With r²SCAN+U fit to orders, Monte Carlo, we obtain for MoF₃ in Pm3̄m, no. 221 (transition: Néel) a Néel temperature by the fit to orders of 255 K. In experiments on MoF3 (R-3c), the Néel temperature is 185 K (NMR).
With PBEsol, we obtain for Ir3Pd3Pt4H2 in P-4m2 a density of 18.26 g/cm³ and a states at Fermi level of 0.94 per eV per atom.
With r2SCAN, we obtain for MgNi2As2 in I4/mmm a density of 6.30 g/cm³, a cohesive energy of 3.65 eV/atom and a states at Fermi level of 0.43 per eV per atom.
With PET-OMAD-S (machine-learned potential), we obtain for CsCl-type HgLa an elastic constant C11 of 57.13 GPa, an elastic constant C12 of 57.10 GPa and an elastic constant C44 of 22.39 GPa.
Calculations on wurtzite BP in P63mc (at 6 GPa) with GFN1-xTB (tight binding) yield a lowest optical phonon at the zone centre (negative if imaginary) of 188.3 cm⁻¹.
Calculations on PdCa₂Ge₃ in P6/mmm, no. 191 with r2SCAN yield an energy of formation of -0.75 eV/atom.
Calculations on SiGe alloy (Ge fraction: 8%, dopant: Ga, doping level: 10^20.11/cm³, growth temperature: 800 °C) with r²SCAN yield a log10 of the holes per cm³ of 20.11.
Calculations on AgPdAuIn in P3m1, no. 156 with SevenNet-0 (machine-learned potential) (remark: without LO-TO splitting) yield a top optical phonon of 180 cm-1.
With r²SCAN+U, we obtain for Mn₂SrOF₄ in I4₁/a, no. 88 a density of 4.34 g/cm³ and an energy above competing phases of 110 meV/atom.
With PBE, we obtain for ordered Mg₀.₅Zn₀.₅Ga₂O₄ in F4̄3m, no. 216 (under biaxial strain of +1.2% in the (110) plane) a hole mass (harmonic mean over directions) of 2.198 m_e, an energy relative to the unstrained cell of 2.840 meV/atom and a mean in-plane stress, positive in tension of 3.705 GPa.
Calculations on Sn₂MoTa₄Ti in P4̄m2, no. 115 with r²SCAN+rVV10 yield an energy of formation of -0.15 eV/atom.
Calculations on ordered Ga₀.₂Al₀.₈As in Imm2, no. 44 with PBE yield an energy of formation of -0.46 eV/atom.
Calculations on In₂AgS₃Br in Imm2, no. 44 (temperature: 300) with r2SCAN yield a share of the heat-carrying phonons' scattering that is by four-phonon collisions at 300 K by the Boltzmann equation in r2SCAN of 15 % and a free path beyond which half of the heat is carried at 300 K by the Boltzmann equation in r2SCAN of 32.5 nm.
Calculations on In₂Mg₂Li in Cmcm, no. 63 (ISPIN = 1) with r2SCAN yield a density of 4.38 g/cm³, a cohesive energy of 2.16 eV/atom and a states at Fermi level of 0.327 per eV per atom.
With GW (G0W0 from PBE), we obtain for CaCN2 in R-3m a calculated smallest direct gap of 6.130 eV.
With MACE-MPA-0 (machine-learned potential), we obtain for WC-type VN a volume of 8.8 Å³/atom. Experimentally, VN (Fm-3m) has a volume of 8.82 Å³/atom (293 K, diffraction).
Calculations on Cs3Ag2Cd3F12 in P1 with PBE yield a net moment of 0.00 μB/atom.
Calculations on Gd2Co6Ni11 in R-3m with PBE yield a density of 9.01 g/cm³, an energy above competing phases of 57 meV/atom, a cohesive energy of 4.88 eV/atom and a states at Fermi level of 0.95 per eV per atom.
With HSE06, we obtain for CdBiO₂I in Cmcm, no. 63 a calculated band gap of 2.37 eV. Experimentally, CdBiO2I (alloy, I4/mmm) has a band gap of 2.52 eV (nanostructure, optical absorption edge).
With r2SCAN, we obtain for Pt₈GdSrB₂ in P6/mmm, no. 191 a shear modulus of 64 GPa and a Young's modulus of 173 GPa.
With PET-OMat-S (machine-learned potential), we obtain for fluorite-type Al₂Pt in Fm3̄m, no. 225 (at 4.5 GPa) a lowest optical phonon at the zone centre (negative if imaginary) of 237.8 cm⁻¹.
With PBE, we obtain for CaFeF5 in C2/c (compare: mixture) a volume in PBE of 15.03 Å³ per atom, a formation energy in PBE of -2.927 eV per atom and a largest moment on an atom in PBE of 3.85 μB. Experiment gives CaFeF5 (P21/c) a volume of 14.11 Å³/atom (diffraction).
Calculations on WNbGe₄ in P4/mmm, no. 123 (at the lattice parameters of VWGe₄) with r2SCAN yield a resistivity times mean free path, ρλ (along c) of 46.66 10⁻¹⁶ Ω m².
Calculations on ZnLiCsF₄ in P4/mmm, no. 123 (at 8 GPa) with PBEsol yield a hole mass (harmonic mean over directions) of 1.345 m_e.
Calculations on ordered Mg₀.₅Zn₀.₅ in P2₁3, no. 198 with r2SCAN yield an energy of formation of 0.00 eV/atom. Experiment gives MgZn (phase not stated) a formation enthalpy of -4 kcal/mol (298 K).
With r²SCAN+U, we obtain for VAl₂BeO₆ in Pna2₁, no. 33 an energy of formation of -3.03 eV/atom.
Calculations on K₄B₃N₃ in P321, no. 150 with r2SCAN yield a volume of 33.7 Å³/atom.
Calculations on TaMoN₂ in P6̄m2, no. 187 with AM05 yield a volume of 10.2 Å³/atom.
With PBEsol, we obtain for Sc₂LuMg₃ in P3̄m1, no. 164 a density of 3.999 g/cm³, a mean distance to the nearest neighbour of 3.099 Å, a lattice constant a of 5.090 Å, a lattice constant c of 6.253 Å, a mean distance from Lu to its 8 nearest neighbours of 3.129 Å and a mean distance from Sc to its 8 nearest neighbours of 3.116 Å.
With r²SCAN+rVV10, for the best-conducting or the mean polarisation, we obtain for YLi₂S₂ in P3̄m1, no. 164 a photon energy at which transitions between bands give an ε2 of 1 for the best-conducting or the mean polarisation of 0.80 eV and an energy of the lowest plasmon for the best-conducting or the mean polarisation of 2.25 eV.
Calculations on Ga₄Re in P4/mmm, no. 123 with r2SCAN yield an energy of formation of 0.18 eV/atom.
With PBEsol, we obtain for alpha-Sn in Fd-3m (at 4 GPa) (remark: without LO-TO splitting) a top optical phonon of 203 cm-1. When Sn (diamond cubic (alpha-Sn), Fd-3m) is measured, the highest zone-centre phonon is 198 cm⁻¹ (film, 300 K, Raman spectroscopy).